Simulation summary

compound  space group  case  functional  remark  calculated band gap [eV]  lab value
NaMg4P3  R-3m  -  HSE06 hybrid DFT  -  2.04  -
Gd3MnI3  P21/m  -  r2SCAN+rVV10  -  0.00  -
Hg2CdTeSe2  Cmc21  -  GW (G0W0@HSE06)  -  0.58  -
monoclinic AlNbO4  -  strained +1.5% in shear between [100] and [010]  OFR2  -  3.72  -
Ag2RuF6  C2/m  -  HSE06 hybrid DFT  -  2.40  -
Li3Cd2IrO6  C2/m  -  HSE06 hybrid DFT  -  0.57  -
Ac4Co3GaO12  P-1  -  r2SCAN+U  -  0.72  -
TiNiPt2AlGa  Amm2  -  HSE06 hybrid DFT  -  0.00  -
Rb2GeBr2I2  I4/mmm  -  LAK  -  1.57  -
BaCu3Mn4O12  Im-3  -  HSE06 hybrid DFT  -  0.18  -
CrZrTaO6  P42nm  -  HSE06 hybrid DFT  -  4.04  -
monoclinic SrAl2O4  -  -  r2SCANh  -  5.79  band gap 6.5 eV
BaTa2O6  C2/m  -  HSE06 hybrid DFT  -  5.60  BaTa2O6 (orthorhombic): band gap 4.1 eV
Cd8S3Se5  R3m  -  HSE06 hybrid DFT  -  1.54  -
Ti20S21  Imm2  -  r2SCAN+rVV10  -  0.00  -
AuCrS2  R-3m  -  r2SCAN50  -  4.63  -
Pd4Ga  Fdd2  -  r2SCAN meta-GGA  -  0.00  -
SrPdS2O  Cmcm  lattice parameters set to SrNiS2O values  HSE06 hybrid DFT  -  0.00  -
Na2LaPuO6  P21/c  -  HSE06 hybrid DFT  -  3.33  -
Cs2Pb2O3  I213  -  r2SCAN+rVV10  -  1.99  -
PH2F3  Cmc21  -  HSE06 hybrid DFT  -  8.56  -
YHfN2  R-3m  -  HSE06 hybrid DFT  -  0.00  -
Tl2La2Ag4ThTe8  C2/m  -  HSE06 hybrid DFT  -  1.87  -
Mg4TeSe3  R3m  -  an optimally tuned hybrid with spin-orbit coupling  -  3.13  -
Y6Pt2Se3S  C2/m  -  HSE06 hybrid DFT  -  0.00  -
Nb6CoRh  Pm-3  superlattice with a 1 + 1 repeat  HSE06 hybrid DFT  -  0.00  -
RbAgH2Br4  I222  -  HSE06 hybrid DFT  -  4.29  -
La5GaTe4  I4/m  -  HSE06 hybrid DFT  -  0.00  -
SrSiTeO6  P312  -  GW (G0W0@r2SCAN)  -  6.59  -
Pr2Nd3PuN6  C2/m  -  HSE06 hybrid DFT  4f levels left out  0.00  -
Ca3LaIr8  P3m1  -  r2SCAN meta-GGA  -  0.00  -
Sr2Sn2V4WMoO22  P1  -  DD-RSH-CAM with spin-orbit coupling  -  5.92  -